Within BEEF-vdW, IrGe2 in Fm-3m is found to have a V/N of 18.0 Å^3/atom.
Li2ScO2F in P-3m1 was studied in LAK, where its V/N equals 9.7 Å^3/atom.
A random alloy of Pb0.486Sn0.514Te in Fm-3m was studied in r2SCAN+rVV10, where its V/N equals 33.0 Å^3/atom.
Within r2SCAN, Ti2RhCu2Ge2Si2 in Pnma (no spin) is found to have a V/N of 14.6 Å^3/atom.
Cu2ThSb2 in P-3m1 was studied in LDA, where its V/N equals 22.2 Å^3/atom.
Cs3KNa2P3H3 in R3 was studied in r2SCAN, where its V/N equals 29.0 Å^3/atom.
Y2Ag2GeSi in P-6m2 was studied in r2SCAN, where its V/N equals 21.0 Å^3/atom.
silver iodate (AgIO3) in Pca21 was studied in HSEsol, where its V/N equals 15.1 Å^3/atom. When AgIO3 (Pca21) is measured, the volume is 15.94 Å³/atom (diffraction).
Within SevenNet-0 (machine-learned potential), PbGeSnSSe2 in Amm2 is found to have a V/N of 27.0 Å^3/atom.
C26H34N2O4S4 in P-1 was studied in r2SCAN+rVV10, where its V/N equals 9.1 Å^3/atom.
Sc5TiW2Zn4 in I4mm was studied in HSE06, where its V/N equals 18.4 Å^3/atom.
Within r2SCAN+rVV10, NaSrNpBr6 in P-31c is found to have a V/N of 34.3 Å^3/atom.
Within r2SCAN, Cs2LiVI6 in P-3m1 is found to have a V/N of 40.2 Å^3/atom.
Within r2SCAN, CuCr5Se8 in F-43m is found to have a V/N of 20.6 Å^3/atom.
Sn3O2I2 in Pnma was studied in r2SCAN+rVV10, where its V/N equals 26.9 Å^3/atom.
Within HSE06, Li2FeO3 in C2/m is found to have a V/N of 8.5 Å^3/atom.
HoNi4B in P6/mmm was studied in r2SCAN, where its V/N equals 12.0 Å^3/atom. Experiment gives it a volume of 12.37 Å³/atom (300 K, diffraction).
Within r2SCAN, Zn2GeF6 in P-31m is found to have a V/N of 12.8 Å^3/atom.
Within r2SCAN, Ca2Y2Pd3 in R-3m is found to have a V/N of 24.4 Å^3/atom.
Y3Sc3CuTe2 in P-62m was studied in r2SCAN, where its V/N equals 24.6 Å^3/atom.
Ca2CuIn in P4/mmm was studied in r2SCAN, where its V/N equals 25.1 Å^3/atom.
Within r2SCAN+rVV10, CsSc2Zr5N8 in P-6m2 is found to have a V/N of 13.1 Å^3/atom.
Within BEEF-vdW, V3CN2 in Immm is found to have a V/N of 8.9 Å^3/atom.
Fe2VO5 in C2/c was studied in r2SCANh, where its V/N equals 12.1 Å^3/atom.